Computed values

[HSE06] Bi2Si3O9 [P63/m], ε_biax = -1.5% in the (10-10) plane: computed bandgap = 5.00 eV
[HSE06] RbTiTaO5 [Pnma]: computed bandgap = 4.75 eV
[HSEsol] SrYAgSe3 [P21/m], (100) surface plane, film thickness 8.0 Å: computed bandgap = 2.12 eV
[HSE06] ZrCoZnAl [F-43m]: computed bandgap = 0.00 eV
[HSE06] Mn2RhTe6 [P-31m]: computed bandgap = 0.00 eV
[HSE06] ordered BiGa0.5Al0.5O3 [P21/c]: computed bandgap = 3.72 eV
[SCAN] α-lanthanum(III) sulfide: computed bandgap = 1.36 eV [observed: La2S3 (phase not stated): band gap = 2.8 eV]
[r²SCAN] Mg6Ir2Ag [P-3m1], (11-20) surface plane, film thickness 4.5 Å: computed bandgap = 0.00 eV
[HSE06] LaYCuZn [F-43m], fixed LaYAgZn cell: computed bandgap = 0.00 eV
[HSE06] TlSnVF6 [P1]: computed bandgap = 3.47 eV
[r²SCANh] NaLi2Ba3SbBi2 [Imm2]: computed bandgap = 1.39 eV
[PBEsol+D3(BJ)] Ga2CS [I-42d]: computed bandgap = 1.61 eV
[r²SCAN+rVV10] NdTiTe3 [C2/m] (remark: 4f levels left out): computed bandgap = 0.00 eV
[HSE06] ordered AgTe0.5S1.5 [Cc]: computed bandgap = 2.27 eV
[PBEsol] MoSiN2 [P3m1]: computed bandgap = 0.00 eV
[TPSS] β-elemental tin [I41/amd], +3% strain along [110], no Poisson relaxation: computed bandgap = 0.00 eV [observed: unstrained Sn (I41/amd): band gap = 0 eV (a metal, no gap)]
[HSEsol] GaB2NSb2 [P3m1], fixed GaB2NAs2 cell: computed bandgap = 0.00 eV
[HSE06] CaCu7O12 [Im-3]: computed bandgap = 0.00 eV
[HSE06] CdCl2-type nickel diiodide [R-3m]: computed bandgap = 2.37 eV [observed: band gap = 1.58 eV (7 K, photocurrent spectroscopy)]
[HSE12s] α-zinc pyrovanadate: computed bandgap = 4.27 eV
[HSE06] ordered Ga0.75Al0.25Sb [P-43m]: computed bandgap = 1.06 eV
[HISS] ordered Sn0.5Ge0.5O [P4/nmm], +2% strain along [100], no Poisson relaxation: computed bandgap = 1.73 eV
[HSE06] VCu [Pm-3m], fixed VRu cell: computed bandgap = 0.00 eV
[HSE06] Fr2PdCl5 [P4/mmm]: computed bandgap = 1.58 eV
[HISS] Ir2CoPt [R3m]: computed bandgap = 0.00 eV
[HSE06] Mn3Cu [Pm-3m]: computed bandgap = 0.00 eV
[r²SCANh+SOC] MgHg6Se5Te2 [R3m] (remark: doubtful: the gap is so narrow that the bands may be crossed or inverted): computed bandgap = 0.12 eV
[HSE06] PaAsTe [I4/mmm]: computed bandgap = 0.00 eV
[HSE06] SrZnOS (strontium zinc oxysulfide) [P63mc]: computed bandgap = 3.82 eV
[r²SCAN] Ti2Mn [I4/mcm]: computed bandgap = 0.00 eV
[HSE12s+SOC] CuLi [Pm-3m]: computed bandgap = 0.00 eV
[HISS] Hf3PtSe8 [C2/m], atomically thin sheet, number of layers: 2: computed bandgap = 1.42 eV